Simulation summary

We ran PBEsol on CaVIrGe2 (I-4m2) and found that its magnetic moment is 0.13 μ_B/atom.
We ran r2SCAN on LiBeN (#14) and found that its magnetic moment is 0.00 μ_B/atom.
When CoPdNi2In (P3m1) is calculated with AM05, the magnetic moment is 0.54 μ_B/atom.
We ran r2SCAN on NbFe3Ga2 (#12) and found that its magnetic moment is 0.00 μ_B/atom.
When MnAs2O6 (#162) is calculated with r2SCAN+U, the magnetic moment is 0.00 μ_B/atom.
When chromium diantimonide (CrSb2) (#58) is calculated with B3LYP (remark: in its own antiferromagnetic order), the magnetic moment is 0.00 μ_B/atom. Experiment gives CrSb2 (I4/mcm) a saturation moment per atom of 0.4 μB (saturation moment).
We ran r2SCAN on MnFeHfN3 (#11) and found that its magnetic moment is 0.00 μ_B/atom.
When BeMnS2 (#122) is calculated with r2SCAN, the magnetic moment is 0.00 μ_B/atom.